First-principles data

* K4MgS8Ti3 (R-3m, no. 166), u: 5.3, j: 0.68, double counting: fixed, bands: r2scan, kelvin: 600: r2SCAN+DMFT at 600 K with U = 5.3 eV, J = 0.68 eV and a fixed double counting percentage of magnetic-ion-derived states at the poorer edge of the DMFT gap E_g, reported as 0 if E_g is zero or set by a wide band 0.00 %
* Au2CuHf (P4/mmm, no. 123): mBEEF enthalpy of formation -0.40 eV/atom
* BaAu2Al2 (I4/mmm): r2SCAN meta-GGA Fermi-level density of states g(E_F) in the presence of SOC 0.56 per eV per atom
* YSc2Ni (Cmcm): r2SCAN meta-GGA Y magnetic moment 0.14 μ_B, Sc magnetic moment 0.13 μ_B, Ni magnetic moment 0.08 μ_B
* AcCaCl6Tl (P-31c, no. 163): r2SCAN+rVV10 electric field gradient V_zz at Tl 2.96 ×10²¹ V/m², asymmetry parameter of the electric field gradient at Tl 0.00, electric field gradient V_zz at Ca 0.33 ×10²¹ V/m², asymmetry parameter of the electric field gradient at Ca 0.00, modulus of the calcium nuclear quadrupole coupling e²Qq/h 0.328 MHz, Ca NQR frequency ν_NQR (highest line) 0.070 MHz
* IrNi4Rh3 (C2/m, no. 12): r2SCAN meta-GGA volume 12.5 Å³/atom
* Br6GaIn2Np (R3, no. 146): r2SCAN+rVV10 electron effective mass m_n* (density of states) 15 m₀, 300 K effective density of conduction-band states N_C 1.5e+21 cm^-3, splitting between the lowest CB and the next like-spin CB 0.07 eV, energy of the opposite-spin conduction band minimum above the CBM 0.49 eV, m_h 31 m₀, hole density-of-states effective mass 8.7 m₀
* BiMgMnO6 (P-1, no. 2): r2SCAN meta-GGA computed minimum direct energy gap 0.36 eV, computed E_g^SOC 0.27 eV
* F5GaMg (C2/c, no. 15): r2SCAN meta-GGA volume 11.8 Å³/atom
* CsF2H4N (Pnma, no. 62): r2SCAN meta-GGA convex hull distance ΔE_hull 0.0 meV/atom, cohesive energy per atom 3.49 eV/atom, crystal density 3.10 g/cm^3
* AgCNS (Pnnm, no. 58), (001)-plane biaxial strain: +0.75%: DFT-LDA strain energy 0.265 meV/atom, mean biaxial stress (tension positive) 0.291 GPa
* Hg2TcZr3 (P4/mmm, no. 123): r2SCAN meta-GGA mean Bader charge on zirconium atoms 1.36 e, mean Bader charge on technetium atoms -1.57 e, mean Bader charge on mercury atoms -1.26 e
* BiScGeO5 (C2/c): r2SCAN meta-GGA electric field gradient V_zz at Bi -70.6 ×10²¹ V/m², asymmetry parameter of the electric field gradient at Bi 0.63, modulus of the bismuth nuclear quadrupole coupling e²Qq/h 720 MHz, Bi NQR frequency ν_NQR (highest line) 116 MHz, electric field gradient V_zz at Sc -6.82 ×10²¹ V/m², asymmetry parameter of the electric field gradient at Sc 0.90
* YPO4 (P21/c): r2SCAN meta-GGA G-modulus 66.3 GPa, Young's modulus (Y) 171 GPa, Poisson ratio 0.29, crystal density 4.48 g/cm^3, B 135 GPa, elastic anisotropy index Aᵁ 0.28; vs experiment: YPO4 (I41/amd): density 4.31 g/cm³; YPO4 (zircon, I41/amd): bulk modulus 132 GPa (ultrasound)
* ordered Cs2S0.5Se0.5 (R-3m, no. 166), Cl atom occupying a S lattice site (ClS), 1 of 4 replaced: DFT (PBEsol) (remark: doubtful: the moment doesn't fit the electron count, so bands are partly filled on this k-mesh) computed max. energy gap near E_F 1.557 eV, computed gap between the highest occupied and lowest unoccupied levels 0.000 eV
* RbLaIn2Cl6 (R3): r2SCAN+rVV10 in-plane (ab) hole effective mass 3.8 m₀, m*_h,∥c 5.4 m₀